{"compound": "Cu3Sb0.75As0.25S4", "space_group": "I-42m, no. 121", "system": "disordered solid solution", "method": "DFT (r2SCAN)", "remark": "The semilocal gap was 0.08 eV narrower at other k-points than at the end members' valleys, so the gap is too wide by about that", "cell volume per atom [Å³ per atom]": 19.1}
{"compound": "monoclinic PdAu4Sn", "space_group": "C2/m, no. 12", "system": "biaxially strained by +1.5% in the (010) plane", "method": "SevenNet-l3i5 (machine-learned potential)", "cell volume per atom [Å³ per atom]": 18.6}
{"compound": "Hf2PdAl3", "space_group": "P63/mmc", "method": "DFT (r2SCAN)", "cell volume per atom [Å³ per atom]": 16.9}
{"compound": "monoclinic Ni3AuSn2Sb", "space_group": "Cm, no. 8", "system": "biaxially strained by +2% in the (001) plane", "method": "MACE-MPA-0 (machine-learned potential)", "cell volume per atom [Å³ per atom]": 18.1}
{"compound": "monoclinic La4IrSn2", "space_group": "C2/m, no. 12", "method": "DFT (r2SCAN)", "cell volume per atom [Å³ per atom]": 31.3}
{"compound": "cubic Rb2LiPuCl6", "space_group": "Fm-3m, no. 225", "method": "r2SCAN+U", "cell volume per atom [Å³ per atom]": 28.9}
{"compound": "CsCl-type potassium hydride", "space_group": "Pm-3m, no. 221", "method": "PET-OMat-S+D3(BJ) (machine-learned potential)", "cell volume per atom [Å³ per atom]": 18.5, "lab value": "KH (Fm-3m): volume = 23.15 Å³/atom (diffraction)"}
{"compound": "tetragonal SrRh2B2N", "space_group": "I4/mmm, no. 139", "method": "DFT (r2SCAN)", "cell volume per atom [Å³ per atom]": 12.6}
{"compound": "cubic Ra2LaMoO6", "space_group": "Fm-3m, no. 225", "system": "biaxially strained by -0.5% in the (001) plane", "method": "r2SCAN+SOC", "cell volume per atom [Å³ per atom]": 16.3}
{"compound": "Sc2Se3", "space_group": "Pnma", "system": "+4.5% biaxial strain in the (001) plane", "method": "DFT (LDA)", "cell volume per atom [Å³ per atom]": 20.8}
{"compound": "monoclinic PbTiO4", "space_group": "C2/c, no. 15", "method": "r2SCAN+rVV10", "cell volume per atom [Å³ per atom]": 11.4}
{"compound": "tetragonal Fe3Pt2Co3", "space_group": "P-4m2, no. 115", "method": "DFT-PBEsol", "cell volume per atom [Å³ per atom]": 12.1}
{"compound": "tetragonal BaHgPH", "space_group": "P4/nmm, no. 129", "method": "mBEEF", "cell volume per atom [Å³ per atom]": 22.8}
{"compound": "orthorhombic TcCl2F2", "space_group": "Immm, no. 71", "method": "r2SCAN+rVV10", "cell volume per atom [Å³ per atom]": 17.3}
{"compound": "rhombohedral Mg2GaBiO6", "space_group": "R3, no. 146", "method": "Hartree-Fock+SOC", "cell volume per atom [Å³ per atom]": 10.6}
{"compound": "tetragonal Li2CdSiSe4", "space_group": "I-42m, no. 121", "method": "PET-OMAD-S (machine-learned potential)", "cell volume per atom [Å³ per atom]": 23.4}
{"compound": "tetragonal Hf4CoGa", "space_group": "P4/mcc, no. 124", "method": "DFT (r2SCAN)", "cell volume per atom [Å³ per atom]": 18.8}
{"compound": "monoclinic RbSmMgS3", "space_group": "P2_1/m, no. 11", "method": "r2SCAN+rVV10", "cell volume per atom [Å³ per atom]": 28.7}
{"compound": "chalcopyrite copper indium disulfide", "space_group": "I-42d, no. 122", "method": "r2SCAN+D4", "cell volume per atom [Å³ per atom]": 21.0, "lab value": "volume = 21.22 Å³/atom (diffraction)"}
{"compound": "monoclinic La4IrPd", "space_group": "C2/c, no. 15", "method": "DFT (r2SCAN)", "cell volume per atom [Å³ per atom]": 32.0}
{"compound": "monoclinic LiCuHfSe3", "space_group": "P2_1/m, no. 11", "method": "DFT (r2SCAN)", "cell volume per atom [Å³ per atom]": 20.8}
{"compound": "triclinic Bi3VO7", "space_group": "P-1, no. 2", "method": "DFT (r2SCAN)", "cell volume per atom [Å³ per atom]": 15.6}
{"compound": "triclinic BeGeW2Te6", "space_group": "P-1, no. 2", "method": "r2SCAN+rVV10", "cell volume per atom [Å³ per atom]": 27.5}
{"compound": "rhombohedral Nb6V7", "space_group": "R-3m, no. 166", "method": "PET-OMat-S (machine-learned potential)", "cell volume per atom [Å³ per atom]": 15.9}
{"compound": "SrGa1.5Al2.5O7", "space_group": "C2/c, no. 15", "system": "disordered solid solution", "method": "DFT (r2SCAN)", "cell volume per atom [Å³ per atom]": 13.5}
{"compound": "orthorhombic Ni2PdSi", "space_group": "Cmcm, no. 63", "method": "DFT (r2SCAN)", "cell volume per atom [Å³ per atom]": 12.1}
{"compound": "triclinic ordered Hf0.5Ti0.5Te1.25S0.25Se0.5", "space_group": "P1, no. 1", "method": "rev-vdW-DF2", "cell volume per atom [Å³ per atom]": 26.5}
{"compound": "tetragonal BaZnGe3", "space_group": "I4mm, no. 107", "method": "MS-PBEl", "cell volume per atom [Å³ per atom]": 22.6}
{"compound": "ZrFe2Si2", "space_group": "I4/mmm", "method": "DFT (r2SCAN)", "cell volume per atom [Å³ per atom]": 14.3}
{"compound": "Hf3FeRh2", "space_group": "P4/mmm", "method": "MACE-MPA-0 (machine-learned potential)", "cell volume per atom [Å³ per atom]": 16.8}
{"compound": "orthorhombic Pd2Pt3Ga8", "space_group": "Cmmm, no. 65", "method": "DFT (r2SCAN)", "cell volume per atom [Å³ per atom]": 16.5}
{"compound": "BaPbGeO5", "space_group": "C2/c", "method": "DFT (r2SCAN)", "cell volume per atom [Å³ per atom]": 15.3}